Calculated properties

Calculations on Li2SrTa2O7 (I4/mmm) with DFT-HSE06 yield a theoretical band gap of 3.69 eV. In the lab, it shows a band gap of 3.9 eV (powder, diffuse reflectance). Calculations on Tl2HgO2 (Pbam) with rev-vdW-DF2 yield a formation energy of -0.41 eV atom⁻¹.